First-principles data

Calculations on HfMo$_2$N$_2$ (space group Immm, no. 71) with PET-OMAD-S (machine-learned potential) (remark: without LO-TO splitting) yield a highest optical phonon frequency at Γ of 584 1/cm.

Calculations on Ag$_2$B$_2$SeTe$_3$ (space group C2, no. 5) with PBEsol (remark: without LO-TO splitting) yield a highest optical phonon frequency at Γ of 556 1/cm.

Calculations on Ba$_3$LaBiS$_6$ (space group R$\bar{3}$c, no. 167) with r2SCAN+rVV10 (remark: without LO-TO splitting) yield a highest optical phonon frequency at Γ of 297 1/cm.

Calculations on Ge13C (space group I-4m2) (+2% biaxial strain in the (001) plane, other dimensions held) with r2SCAN (remark: without LO-TO splitting) yield a highest optical phonon frequency at Γ of 443 1/cm.

With MACE-MPA-0 (machine-learned potential), we obtain for FeAl$_3$ (space group P4$_2$/mnm, no. 136) (remark: without LO-TO splitting) a highest optical phonon frequency at Γ of 371 1/cm.

Calculations on Ag2InBS4 (space group I-4) (+3% biaxial strain in the (001) plane) with PBEsol (remark: without LO-TO splitting) yield a highest optical phonon frequency at Γ of 600 1/cm.

With SevenNet-0 (machine-learned potential), we obtain for BeHgGeSe$_4$ (space group I$\bar{4}$, no. 82) (remark: without LO-TO splitting) a highest optical phonon frequency at Γ of 471 1/cm.

Calculations on AgIn$_3$P$_2$Te$_2$ (space group P$\bar{4}$m2, no. 115) with SevenNet-l3i5 (machine-learned potential) (remark: without LO-TO splitting) yield a highest optical phonon frequency at Γ of 315 1/cm.

Calculations on CuIn2S4 (space group I-4) with r2SCAN (remark: without LO-TO splitting) yield a highest optical phonon frequency at Γ of 315 1/cm.

With HSE06, we obtain for SrPdAuSi$_2$ (space group I$\bar{4}$m2, no. 119) (remark: without LO-TO splitting) a highest optical phonon frequency at Γ of 336 1/cm.

Calculations on rock-salt BaO (space group Fm$\bar{3}$m, no. 225) (at p = 1 GPa) with r2SCAN (remark: without LO-TO splitting) yield a highest optical phonon frequency at Γ of 112 1/cm. Experimentally, BaO (Fm-3m) at ambient pressure has a highest zone-centre phonon of 146 cm⁻¹ (infrared TO mode).

With r2SCAN, we obtain for CaPd$_2$As$_2$ (space group I4/mmm, no. 139) (remark: without LO-TO splitting) a highest optical phonon frequency at Γ of 240 1/cm.

With PBEsol, we obtain for CaPb$_2$SnTe$_4$ (space group P2/m, no. 10) (remark: without LO-TO splitting) a highest optical phonon frequency at Γ of 169 1/cm.

Calculations on CuMnP$_2$S$_6$ (space group C2, no. 5) with r2SCAN+rVV10 (remark: without LO-TO splitting) yield a highest optical phonon frequency at Γ of 590 1/cm.

With PBEsol, we obtain for BaSiF$_6$ (space group Fm$\bar{3}$m, no. 225) (remark: without LO-TO splitting) a highest optical phonon frequency at Γ of 688 1/cm.

Calculations on F6 Na1 Rb2 Rh1 (space group No. 225) with HSE06 (remark: without LO-TO splitting) yield a highest optical phonon frequency at Γ of 549 1/cm.

With PBEsol, we obtain for InVO$_4$-V (+1.5% (001) biaxial strain) (remark: without LO-TO splitting) a highest optical phonon frequency at Γ of 788 1/cm. Experimentally, unstrained InVO4 (Cmcm) has a highest zone-centre phonon of 918 cm⁻¹ (Raman).

With r2SCAN0, we obtain for Rb2HfO3 (space group Cmce) (remark: without LO-TO splitting) a highest optical phonon frequency at Γ of 878 1/cm.

With LDA, we obtain for Mn (space group R-3m) (at 15 GPa) (remark: without LO-TO splitting) a highest optical phonon frequency at Γ of 335 1/cm.

With HISS, we obtain for CsCuF$_5$ (space group Immm, no. 71) (remark: without LO-TO splitting) a highest optical phonon frequency at Γ of 708 1/cm.

Calculations on BaRh$_2$GeP (space group I4mm, no. 107) with PBEsol (remark: without LO-TO splitting) yield a highest optical phonon frequency at Γ of 351 1/cm.

Calculations on TiVO$_4$ (space group Cmmm, no. 65) with r2SCAN+U (remark: without LO-TO splitting) yield a highest optical phonon frequency at Γ of 815 1/cm.

With r2SCAN, we obtain for Y$_3$Pt$_2$Ga$_9$ (space group Immm, no. 71) (remark: has imaginary modes; without LO-TO splitting) a highest optical phonon frequency at Γ of 243 1/cm.

Calculations on NbAg$_2$Au (space group I4/mmm, no. 139) with HSE06 (remark: without LO-TO splitting) yield a highest optical phonon frequency at Γ of 201 1/cm.

With PBEsol, we obtain for CsKCa$_2$P$_2$ (space group P4mm, no. 99) (remark: without LO-TO splitting) a highest optical phonon frequency at Γ of 248 1/cm.

With r2SCAN, we obtain for AgZnF$_3$ (space group Pm$\bar{3}$m, no. 221) (remark: without LO-TO splitting) a highest optical phonon frequency at Γ of 480 1/cm.

Calculations on AuCu$_2$Ag (space group I$\bar{4}$m2, no. 119) with HSE06 (remark: without LO-TO splitting) yield a highest optical phonon frequency at Γ of 179 1/cm.

With r2SCAN, we obtain for LiRhF$_6$ (space group R$\bar{3}$, no. 148) (remark: without LO-TO splitting) a highest optical phonon frequency at Γ of 647 1/cm.

Calculations on chalcopyrite ZnGeP$_2$ (space group I$\bar{4}$2d, no. 122) with HSEsol (remark: without LO-TO splitting) yield a highest optical phonon frequency at Γ of 411 1/cm. Measurements on ZnGeP2 (I-42d) find a highest zone-centre phonon of 399 cm⁻¹ (optical phonon spectroscopy).

With PBEsol, we obtain for rock-salt CaTe (space group Fm$\bar{3}$m, no. 225) (at p = 1.5 GPa) (remark: without LO-TO splitting) a highest optical phonon frequency at Γ of 174 1/cm.

With HSE06, we obtain for Au2ZnSiS2Te2 (space group C2) (remark: without LO-TO splitting) a highest optical phonon frequency at Γ of 546 1/cm.

Calculations on double perovskite NaLa$_2$IrO$_6$ with r2SCAN (remark: without LO-TO splitting) yield a highest optical phonon frequency at Γ of 680 1/cm.